DFT results

r²SCAN predicts that GeOSe in Cc has a splitting of the top two valence bands of 0.98 eV.

r²SCAN predicts that Cu3 Mn1 Pt2 in Fddd has a ΔE_f of -0.29 eV atom⁻¹.

r²SCAN predicts that Cu1 La1 P2 Rh1 in I-4m2 has a number of 5d electrons per lanthanum atom in filled states of 2.3, a La 5d-band center vs. E_F (occupied states) of -3.33 eV, a number of 4f electrons per lanthanum atom in filled states of 0.2, a La 4f-band center vs. E_F (occupied states) of -2.27 eV, a number of 4d electrons per rhodium atom in filled states of 8.4 and a Rh 4d-band center vs. E_F (occupied states) of -2.90 eV.

MACE-MPA-0 (machine-learned potential) gives O3 Sn1 Sr1 in Imma an average volume per atom of 13.7 Å3/atom. When O3 Sn1 Sr1 (Pnma) is measured, the volume is 13.13 Å³/atom (diffraction).

MS2 predicts that Ga1 In2 Sb3 in I-4m2 (remark: doubtful: it includes the strain energy of another functional's geometry) has a ΔE_f of -0.08 eV atom⁻¹.

HSE06+D3(BJ) gives Hf1 S3 Se5 Zr3 in P3m1 an average volume per atom of 22.8 Å3/atom.

HSE predicts that a H_i center in a-LaAlO3 (remark: this method failed its lab check; a learned potential made the glass) has a σ of ε(+1/0) − E_VBM over sites of 0.28 eV, a σ of ε(0/-1) − E_VBM over sites of 0.81 eV and a σ of ε(+1/-1) − E_VBM over sites of 0.39 eV.

r2SCAN+rVV10 predicts that Fr2 H5 Rb3 in C2/m has an effective mass of holes at 12° to the ab-plane normal of 0.70 m0, a hole effective mass at 12 degrees from the crystallographic a direction of 1.3 m0 and a hole effective mass along the b axis of 2.5 m0.